Calculated properties

Ni3Fe2Co in Cm, no. 8 / MEAM (force field) / average volume per atom 11.4 Å3/atom
ordered GaTe0.25Se0.75 in Cm, no. 8 / r²SCAN+rVV10 / average volume per atom 26.1 Å3/atom
MgZr4InC2 in P-6m2, no. 187 / r²SCAN+rVV10 / average volume per atom 18.6 Å3/atom
Na8As2S in C2/m, no. 12 / r²SCAN / average volume per atom 23.7 Å3/atom
ZnGa2O4 in Imma, no. 74 / r²SCAN / average volume per atom 10.3 Å3/atom
AuAgCl6 in P312, no. 149 / PBEsol / average volume per atom 22.7 Å3/atom
Y0.5La0.5B6 in Pm-3m, no. 221, random mixed crystal / r²SCAN / average volume per atom 10.0 Å3/atom
In2SnTe in I-42d, no. 122 / r²SCAN+D3(BJ) / average volume per atom 35.9 Å3/atom
NbV2Mo in F-43m / LDA / average volume per atom 14.4 Å3/atom
ThPuBr6 in R-3, no. 148 / r²SCAN+U / average volume per atom 37.5 Å3/atom
Cs4ZnSb2 in R-3m, no. 166 / r²SCAN+rVV10 / average volume per atom 51.5 Å3/atom
laitakarite (Bi4Se3) in R-3m, no. 166 / SCAN+rVV10 / average volume per atom 30.2 Å3/atom; vs observed: volume = 30.08 Å³/atom (diffraction)
TaCo2B4 in Immm / PBEsol / average volume per atom 8.3 Å3/atom
InB4N2P3 in R3m, no. 160 / GFN1-xTB (tight binding) / average volume per atom 11.8 Å3/atom
ordered PbS0.25Se0.5Te0.25 in R3m, no. 160 / rev-vdW-DF2 / average volume per atom 39.4 Å3/atom
RaGd2F8 in C2/m, no. 12 / r²SCAN / average volume per atom 15.0 Å3/atom
NiPtCuAl3 in Pmm2, no. 25 / r²SCAN / average volume per atom 15.9 Å3/atom
CsPbBr3 in Pnma, no. 62 / HSE06+D3 / average volume per atom 36.2 Å3/atom; vs observed: volume = 39.83 Å³/atom (diffraction)
BaLuCuAlO5 in P4mm, no. 99 / LDA / average volume per atom 11.7 Å3/atom
SmHO in F-43m / r²SCAN / average volume per atom 13.4 Å3/atom
AgIn3SbAsSe2 in Pmm2, no. 25, 1:1 superlattice / r²SCAN / average volume per atom 30.0 Å3/atom
K4AgCl6 in P4/mnc / r²SCAN+rVV10 / average volume per atom 26.5 Å3/atom
PtAg8 in I4/mmm, no. 139 / r²SCAN / average volume per atom 17.0 Å3/atom
C8H12N4 in P-1, no. 2, at 1 gigapascals / PET-OMAD-S+D3(BJ) (machine-learned potential) / average volume per atom 8.3 Å3/atom; vs observed: C8H12N4 (P-1) at ambient pressure: volume = 9.86 Å³/atom (183 K, diffraction)